At the HSE level, Gd3TiO5N [Cmc21] shows a volume of 14 Å³/atom.
At the GW (G0W0 from r²SCAN) level, NiC2O4 [P21/c] shows a computed band gap of 5.4 eV.
At the r²SCAN+rVV10 level, Fr3PaTe4 [Cmmm] shows a nearest neighbours (Pa–Te) of 2.91 Å and a nearest neighbours (Fr–Te) of 3.71 Å.
According to r²SCAN, the 99Ru Mössbauer spectrum of Ru-Be compound Ru3Be17 [Im-3] has an isomer shift against Ru metal (Ru) of -0.20 mm/s, a quadrupole coupling (Ru) of -0.51 mm/s, a field gradient Vzz (Ru) of -6.59 ×10²¹ V/m² and a field gradient's asymmetry (Ru) of 0.87.
At the HSE level, LiLa2NbO6 (lithium lanthanum niobium oxide) [P21/c] (+4.5% shear deformation between [001] and [010]) shows a lowest optical phonon at the zone centre (negative if imaginary) of 63.83 cm⁻¹.
According to r²SCAN+rVV10, a randomly mixed alloy of BxAl1−xN (x = 0.946) [P63/mmc] (remark: The cell didn't keep the structure that is given, since its atoms moved up to 1.0 Å from their sites, so its values are those of a distorted form) has a volume of 9 Å³/atom.
According to r²SCAN, Sc4HfCo5 [P4/mmm] has a nearest neighbours (Hf–Co) of 2.69 Å and a nearest neighbours (Sc–Co) of 2.70 Å.
According to HSE, NaNiPaSe3 [Cmcm] has a computed band gap of 1.3 eV.
According to HSE, K2HgTe (potassium mercury telluride) [Fm-3m] has a computed band gap of 2.4 eV.
At the r²SCAN+rVV10 level, amorphous Zr28.4Ba9.5O54.1N8.1 (remark: a learned potential made the glass; this method failed its lab check; its conductivities tend to be low) shows a Allen-Feldman thermal conductivity at 300 K of 0.752 W/(m K) and a thermal diffusivity at 300 K of 0.344 mm²/s.
According to r²SCAN, BiInGa2S6 [C2/c] has an electrons per atom (filled shells, Ga 4s) of 0.9, a band centre from the valence band top (filled shells, Ga 4s) of -7.93 eV, an electrons per atom (filled shells, Ga 4p) of 1.7, an electrons per atom (filled shells, S 3p) of 4.6 and a band centre from the valence band top (filled shells, S 3p) of -2.46 eV.
According to HSE12s+SOC, VB2 (vanadium boride) [R-3m] has a computed band gap of 0.0 eV. In experiments on VB2 (P6/mmm), the band gap is 0 eV (a metal, no gap).